DFT results

## AcVO4 (Pna21)
HSE06 results
calculated band-gap energy: 5.5 eV

## Zr6RuRh (I4/mmm)
MS-PBEl results
calculated band-gap energy: 0.0 eV

## Hf5C4O (R-3m), -3% strain applied along the [11-20] axis
HSE06 results
calculated band-gap energy: 0.0 eV

## MgTiO2F2 (Pc)
r²SCANh results
calculated band-gap energy: 4.2 eV

## RbKMnF6 (F-43m), (110) face, film thickness 5.9 Å
HSE06 results
calculated band-gap energy: 5.9 eV

## TiSi4C5 (I-4), under biaxial strain of +3.6% in the (001) plane
revTPSS results
calculated band-gap energy: 1.7 eV

## Ca3Y4Se8 (C2/m)
HSE06 results
calculated band-gap energy: 0.0 eV

## SrPb2Bi (P4/mmm), under biaxial strain of +1.6% in the (110) plane
sX-LDA results
calculated band-gap energy: 0.0 eV

## Ba2Mg(BO3)2 (R-3m)
GW (G0W0@r²SCAN) results
calculated band-gap energy: 7.7 eV

## CH3Cl3Sn (Pnma)
HSE06+D3 results
calculated band-gap energy: 5.3 eV

## TiSnS3Se (Pm), at 4 gigapascals
HSE06+D3(BJ) results
calculated band-gap energy: 0.0 eV

## NaCaFeAmO6 (F-43m)
HSE06 results
calculated band-gap energy: 1.6 eV

## Ce3Pu2O9 (I-4m2)
HSE06 results
calculated band-gap energy: 0.2 eV

## RhCo2Pt (I-4m2), (100) face, film thickness 7.4 Å
HSE06 results
calculated band-gap energy: 0.0 eV

## Ba3V2O8 (R-3m), +2% biaxial strain in the (0001) plane, other dimensions held
HSE06 results
calculated band-gap energy: 5.4 eV
experimental value: unstrained Ba3V2O8 (R-3m): band gap 3.8 eV (powder, diffuse reflectance)

## Mg4CuGa (I422)
rSCAN results
calculated band-gap energy: 0.0 eV